{"compound": "TaNbWRu", "space_group": "F-43m, cubic", "method": "HSE06 hybrid DFT", "remark": "doubtful: it includes the strain energy of another functional's geometry", "formation enthalpy [eV/atom]": -0.34}
{"compound": "Y5Co2", "space_group": "C2/c, monoclinic", "method": "r2SCAN meta-GGA", "formation enthalpy [eV/atom]": -0.03}
{"compound": "CsRb3Te2Cl8Br4", "space_group": "P-4m2, tetragonal", "method": "HSE06 hybrid DFT", "formation enthalpy [eV/atom]": -1.28}
{"compound": "scheelite-type YVO4", "method": "revTPSS", "remark": "doubtful: it includes the strain energy of another functional's geometry", "formation enthalpy [eV/atom]": -2.95}
{"compound": "La2Cu3AuGe4", "space_group": "P-4m2", "method": "r2SCAN meta-GGA", "formation enthalpy [eV/atom]": -0.59}
{"compound": "MnCo2Ga3Ge2", "space_group": "R-3m, rhombohedral", "method": "r2SCAN meta-GGA", "formation enthalpy [eV/atom]": -0.04}
{"compound": "Mg2BiAsP2", "space_group": "P1", "method": "DFT (PBEsol)", "formation enthalpy [eV/atom]": -0.25}
{"compound": "La7RhTi8Sb8O48", "space_group": "P312, trigonal", "method": "r2SCANh", "formation enthalpy [eV/atom]": -2.72}
{"compound": "Cu3AgCl4", "space_group": "I-42m, tetragonal", "method": "DFT-LDA", "remark": "doubtful: it includes the strain energy of another functional's geometry", "formation enthalpy [eV/atom]": -0.46}
{"compound": "Ga3Al2P3S3", "space_group": "Pmm2", "method": "r2SCAN meta-GGA", "formation enthalpy [eV/atom]": -0.81}
{"compound": "SrRh4P3", "space_group": "P4/mmm", "method": "r2SCAN meta-GGA", "formation enthalpy [eV/atom]": -0.99}
{"compound": "Rb3Y3ZrTe8", "space_group": "R-3m, rhombohedral", "method": "r2SCAN+rVV10", "formation enthalpy [eV/atom]": -1.51}
{"compound": "HfSnO3", "space_group": "P2_1/c, monoclinic", "method": "HSE06 hybrid DFT", "formation enthalpy [eV/atom]": -2.65}
{"compound": "K2GeBr4", "space_group": "C2/m, monoclinic", "method": "TPSS", "remark": "doubtful: it includes the strain energy of another functional's geometry", "formation enthalpy [eV/atom]": -1.32}
{"compound": "LaLuO3", "space_group": "P63/mmc", "method": "HSE06 hybrid DFT", "formation enthalpy [eV/atom]": -3.59}
{"compound": "AlPS4", "space_group": "P-42c", "method": "r2SCAN+rVV10", "formation enthalpy [eV/atom]": -0.69}
{"compound": "Ca3SnBr8", "space_group": "R-3m", "method": "r2SCAN+rVV10", "formation enthalpy [eV/atom]": -1.92}
{"compound": "KZn2BO3Cl2", "space_group": "R32", "method": "SevenNet-0 (machine-learned potential)", "formation enthalpy [eV/atom]": -1.90}
{"compound": "Cu2InAlO4", "space_group": "P2/m, monoclinic", "method": "r2SCAN meta-GGA", "formation enthalpy [eV/atom]": -1.74}
{"compound": "In2AlPAs2", "space_group": "I-4m2, tetragonal", "method": "HSE06 hybrid DFT", "formation enthalpy [eV/atom]": -0.44}
{"compound": "Al2IrO5", "space_group": "C2/c, monoclinic", "method": "r2SCAN meta-GGA", "formation enthalpy [eV/atom]": -2.40}
{"compound": "Pd3PtIn2Te6", "space_group": "P-3m1", "method": "r2SCAN+rVV10", "formation enthalpy [eV/atom]": -0.42}
{"compound": "LiCuGa2O4", "space_group": "P-6m2, hexagonal", "method": "DFT (PBEsol)", "formation enthalpy [eV/atom]": -1.61}
{"compound": "ZnCd3Te3Se", "space_group": "R3m, rhombohedral", "method": "r2SCAN+D3(BJ)", "formation enthalpy [eV/atom]": -0.56}
{"compound": "YOs2GeAs", "space_group": "I4mm", "method": "MACE-MPA-0 (machine-learned potential)", "formation enthalpy [eV/atom]": -0.43}
{"compound": "La3RhAuO", "space_group": "P2_1/m, monoclinic", "method": "r2SCAN meta-GGA", "formation enthalpy [eV/atom]": -1.56}
{"compound": "rhombohedral perovskite LaCoO3", "experimental value": "formation enthalpy = -1232 kJ/mol, or -2.554 eV/atom (powder, 298.15 K, acid solution calorimetry)", "method": "r2SCAN meta-GGA", "formation enthalpy [eV/atom]": -2.60}
{"compound": "Ni14IrGe", "space_group": "Amm2, orthorhombic", "method": "r2SCAN meta-GGA", "formation enthalpy [eV/atom]": -0.02}
{"compound": "AlB2-type LuB2", "space_group": "P6/mmm", "method": "revPBE", "formation enthalpy [eV/atom]": -0.67}
{"compound": "Mn4Ni4BiSb3", "space_group": "P-43m, cubic", "method": "PET-OMat-S (machine-learned potential)", "formation enthalpy [eV/atom]": -0.14}
{"compound": "GeS2", "space_group": "P2_1/c, monoclinic", "experimental value": "GeS2 (phase not stated): formation enthalpy = -125.4 kJ/mol (298 K)", "method": "SevenNet-l3i5+D3(BJ) (machine-learned potential)", "formation enthalpy [eV/atom]": -0.41}
{"compound": "YSF", "space_group": "C2/m, monoclinic", "method": "DFT (PBEsol)", "formation enthalpy [eV/atom]": -3.00}